Simulation summary

Crystal & Space group & System & Functional & Volume [Å³ per atom] & expt. \\
\hline
tetragonal NbIr$_3$Al$_2$ & P4/mmm & - & PET-MAD-S 1.6 (machine-learned potential) & 14.3 & - \\
tetragonal Y$_2$CoNi$_4$Si$_3$ & P$\bar{4}$m2 & uniaxial strain ε = -2% along [100] & PET-OMat-S (machine-learned potential) & 14.7 & - \\
Lu5Co4Si14 & P21/c & - & DFT (r2SCAN) & 15.4 & - \\
BaAsF & Cmcm & -2% biaxial strain in the (001) plane & PET-MAD-S 1.6 (machine-learned potential) & 23.2 & - \\
monoclinic Ag$_2$HgGeTe$_3$S & Cm & - & r²SCAN+rVV10 & 29.0 & - \\
Hf2S & P63/mmc & - & DFT (PBEsol) & 18.9 & - \\
tetragonal CrTiNbO$_6$ & P$\bar{4}$2$_1$m & - & DFT (r2SCAN) & 10.7 & - \\
VTeF & Cmc21 & - & r²SCAN+rVV10 & 18.6 & - \\
rhombohedral K$_3$SbTe$_3$ & R3m & - & DFT (r2SCAN) & 40.1 & K3SbTe3 (P213): volume = 40.09 Å³/atom (diffraction) \\
cubic ZnCu$_7$ & Fm$\bar{3}$m & - & SevenNet-0 (machine-learned potential) & 12.1 & - \\
Ce2AgP2N & C2/m & - & DFT (r2SCAN) & 20.0 & - \\
orthorhombic TaAs$_2$SbO$_{10}$ & Fmm2 & under 8 GPa & MACE-MPA-0 (machine-learned potential) & 11.4 & - \\
MgCd3Sb8Si2Br16 & P3m1 & - & r²SCAN+rVV10 & 32.9 & - \\
Magnéli phase V$_8$O$_{15}$ & - & - & r²SCAN+U & 10.1 & volume = 9.90 Å³/atom (diffraction) \\
wurtzite InP & - & - & MACE-MPA-0 (machine-learned potential) & 26.7 & InP (F-43m): volume = 25.03 Å³/atom (diffraction) \\
tetragonal AgBiCr$_4$O$_{14}$ & I4 & - & DFT (r2SCAN) & 14.7 & volume = 14.67 Å³/atom (diffraction) \\
triclinic Li$_2$Ca$_2$NdYF$_{12}$ & P1 & - & r²SCAN0 & 12.1 & - \\
rhombohedral B$_7$N$_6$Sb & R3m & - & PET-OMat-S (machine-learned potential) & 7.5 & - \\
rhombohedral MnS$_2$ & R$\bar{3}$m & - & DFT (LDA) & 17.9 & MnS2 (Pa-3): volume = 18.76 Å³/atom (diffraction) \\
orthorhombic ZrIn$_2$ & Pnma & - & DFT (r2SCAN) & 22.4 & - \\
rhombohedral Sb & R-3m & - & vdW-DF & 36.0 & volume = 30.21 Å³/atom (299 K, diffraction) \\
cubic perovskite RbCaF$_3$ & - & - & RPBE & 19.6 & volume = 17.56 Å³/atom (diffraction) \\
hexagonal Ti$_2$SnN & P6$_3$/mmc & - & DFT (r2SCAN) & 14.5 & - \\
Sc3YN2 & P63/mmc & at 8 GPa & DFT (r2SCAN) & 15.7 & - \\
monoclinic La$_3$Cu$_2$Sn$_4$ & C2/m & under biaxial strain of +1% in the (100) plane & DFT (PBEsol) & 25.9 & - \\
orthorhombic C$_7$H$_9$N & Fdd2 & under 1 GPa & r²SCAN+D3(BJ) & 8.3 & C7H9N (Fdd2) at ambient pressure: volume = 9.48 Å³/atom (120 K, diffraction) \\
thiospinel CuTi$_2$S$_4$ & Fd$\bar{3}$m & - & DFT (r2SCAN) & 17.8 & volume = 17.89 Å³/atom (293 K, diffraction) \\
orthorhombic Pt$_3$SnBi$_2$ & Cmcm & - & r²SCAN+rVV10 & 21.8 & - \\
monoclinic Pr$_2$CoPtO$_6$ & P2$_1$/c & - & r²SCAN+U & 12.5 & - \\
Ba2H2BrCl3 & Pm & - & DFT (PBEsol) & 24.9 & - \\
hexagonal MoP$_2$ & P6$_3$/mmc & - & r²SCAN+rVV10 & 16.3 & - \\
Ru2RhNiAl4 & Pmm2 & - & DFT (PBEsol) & 12.8 & - \\